Computed values

[HSE06 with spin–orbit coupling] InMgY (space group No. 189): S_undoped(300 K) = -9 μV/K, S_undoped(600 K) = -19 μV/K, S_undoped(900 K) = -23 μV/K
[HSE06 with spin–orbit coupling] Ge/Si heterojunction (substrate: Si0.03Ge0.97(001)): conduction-band edge of Si above that of Ge = -0.765 eV, valence-band edge of Ge above that of Si = 0.536 eV, calculated energy gap of Ge = 0.715 eV, calculated energy gap of Si = 0.486 eV [observed: the interface of Si with Ge: conduction band offset 0.23 eV (in size, 298 K, n-Ge on p-Si heterojunction, capacitance-voltage), valence band offset 0.22 eV (Ge's edge is the higher, (100) face, pseudomorphic, strained Si on Ge substrate, X-ray photoelectron spectroscopy)]
[MACE-MPA-0 (machine-learned potential)] Cu2BaGeS4 (space group No. 152), +1.6% biaxial strain in the (0001) plane: strain energy Es = 3.255 meV/atom, avg. in-plane stress (+ = tension) = 1.432 GPa
[r²SCAN+rVV10 shifted to the HSE06 gap] C12H10HgSe2 (space group No. 14): n(589 nm) at 13° from c = 2.06, RI at 589 nm (along b) = 2.08, index of refraction at 589 nm along a principal axis tilted 26° from a = 2.35
[r²SCAN] ZnAt2O6 (space group No. 4): mean atoms-in-molecules (AIM) basin volume for Zn = 8.8 Å3, mean atoms-in-molecules (AIM) basin volume for At = 16.1 Å3, mean atoms-in-molecules (AIM) basin volume for O = 14.4 Å3
[r²SCAN+rVV10 with HSE06 band edges] Cr3C2(001) [Pnma] deposited on Si(100) [Fd-3m] (remark: this method failed a lab check: a barrier's change between two metals on one substrate): Schottky barrier Φn = 0.525 eV, Schottky barrier Φp = 0.591 eV
[r²SCAN] LaMg2CuAu4 (space group R-3m): magnitude of CQ(Mg) = 6.39 MHz, highest nuclear quadrupole resonance frequency of magnesium = 1.92 MHz, Cu-site Vzz = 0.98 ×10²¹ V/m², EFG asymmetry parameter η at the Cu site = 0.00, magnitude of CQ(Cu) = 5.21 MHz, highest nuclear quadrupole resonance frequency of copper = 2.61 MHz
[r²SCAN with HSE06's shift] amorphous Al44Hf37Mg19 oxide (remark: a learned potential made the glass): calculated Tauc gap = 5.740 eV, n (λ = 633 nm) = 1.867
[r²SCAN+U] spinel CoO2: calculated density = 4.90 g/cm³, formation energy ΔEcp relative to the most competing phases = 241 meV/atom
[r²SCAN] SnGaPdIrSr (space group No. 129): calculated bandgap energy = 0.00 eV
[r²SCAN] InPtPu (space group No. 189): mean atoms-in-molecules (AIM) basin volume for Pu = 21.3 Å3, mean atoms-in-molecules (AIM) basin volume for Pt = 25.7 Å3, mean atoms-in-molecules (AIM) basin volume for In = 20.3 Å3
[r²SCAN] ordered TiGa0.75Al0.25 (space group No. 47): V/N = 15.6 Å³/atom
[r²SCAN+rVV10] CsTl2ScCl6 (space group R-3): splitting of the top two valence bands = 0.19 eV
[SCAN] L21 Co2MnSi, +0.8% biaxial strain in the (001) plane: magnetic moment = 1.25 μ_B/atom [observed: unstrained Co2MnSi (Heusler L2_1, Fm-3m): saturation moment per atom 1.25 μB (low temperature magnetometry)]
[r²SCAN] SnPdNiLaAs (space group No. 129): La-5d N(EF) per eV per La atom = 0.51, La-4f N(EF) per eV per La atom = 0.069, Ni-3d N(EF) per eV per Ni atom = 0.58, Pd-4d N(EF) per eV per Pd atom = 0.31, Sn-5s N(EF) per eV per Sn atom = 0.028, Sn-5p N(EF) per eV per Sn atom = 0.49
[r²SCAN] (011)-oriented PdMn3P4 surface (space group No. 11): WF = 5.18 eV
[PBEsol] TaZr3C4 (space group No. 65): electron-phonon mass enhancement parameter λ = 0.390, electronic mean free path ℓ at 300 K = 9.569 nm
[r²SCAN] Sn3Ba2O8 (space group No. 12): optical dielectric constant = 3.53, ionic part of the relative permittivity = 6.38, refraction index = 1.88, Δn = 0.084, reflectivity below the band gap = 0.093, αel = 23.0 Å³ per formula unit
[r²SCAN] WSc2BiO8 (space group No. 65) (remark: has imaginary modes; without LO-TO splitting): ω_max(Γ) = 826 1/cm
[r²SCAN] V6Cr5Rh (space group Immm): Rh-site Vzz = 1.65 ×10²¹ V/m², EFG asymmetry parameter η at the Rh site = 0.09
[r²SCAN+rVV10 with HSE06 band edges] MoO3/ZrNCl van der Waals heterostructure (remark: unreliable, as it has next to no gap; this method failed a lab check: barrier for holes): valence-band edge of ZrNCl above that of MoO3 = 2.22 eV
[r²SCAN+rVV10 with HSE06 band edges] ZrSe3(001) [P21/m]/GaAs(100) [F-43m] interface: valence-band edge of ZrSe3 above that of GaAs = -0.545 eV, conduction-band edge of ZrSe3 above that of GaAs = -0.904 eV
[r²SCAN] Tl2Pd3Se2 (space group No. 166): worst-axis ρ0λ = 25.0 ×10⁻¹⁶ Ω m²
[HSE06] WYO4Br (space group No. 12): calculated smallest direct gap = 3.73 eV, calculated band gap with SOC = 3.31 eV, calculated minimum direct band gap with spin-orbit coupling = 3.67 eV
[MACE-MPA-0+D3(BJ) (machine-learned potential)] Ba2CdPBi (space group No. 36): lowest optical phonon frequency at Γ (imaginary shown as negative) = 36.22 1/cm
[r²SCAN] Ni8GeAs2 (space group No. 12): L* = 78, CIELAB a* (+ red, − green) = 0.00, b* coordinate in CIELAB colour space = 8, C* (CIELAB color) = 8
[r²SCAN with spin–orbit coupling] CdTlBr2Cl (space group No. 123): spin-orbit-induced spin splitting in the valence band = 0.00 meV, linear-in-k valence-band spin-splitting parameter = 0.00 eV Å, conduction-band spin splitting = 0.00 meV, spin-splitting parameter α of the conduction band = 0.00 eV Å
[r²SCAN] MoCaN2 (space group No. 194): electron effective mass for density of states calculations = 2.9 m_e, conduction-band effective DOS at 300 K = 1.2e+20 cm^-3, gap to the next-higher conduction band = 0.00 eV, effective mass of a hole (m*h) = 0.26 m_e, m*_DOS,h = 0.32 m_e, VB effective density of states at 300 K = 4.6e+18 cm^-3
[r²SCAN+rVV10] SnCu2CaGeTe4 (space group No. 160): heat of formation = -0.44 eV per atom
[r²SCAN] Nb3GaC (space group Cmcm): phonon energy ħω below which 50% of the resistivity ρ(77 K) arises = 18 meV
[r²SCAN+U] CuMg14ZnO16 (space group Pmmm): Cu-site Vzz = 22.2 ×10²¹ V/m², EFG asymmetry parameter η at the Cu site = 0.94, magnitude of CQ(Cu) = 118 MHz, highest nuclear quadrupole resonance frequency of copper = 67.0 MHz, Zn-site Vzz = 2.71 ×10²¹ V/m², EFG asymmetry parameter η at the Zn site = 0.66
[r²SCAN] FeW3 (space group No. 65): ε2 at 0.5 eV excluding the intraband (Drude) term = 85, ε2 at 0.75 eV excluding the intraband (Drude) term = 66, ε2 at 1 eV excluding the intraband (Drude) term = 39, ε2 at 1.25 eV excluding the intraband (Drude) term = 32, ε2 at 1.5 eV excluding the intraband (Drude) term = 29, ε2 at 2 eV excluding the intraband (Drude) term = 27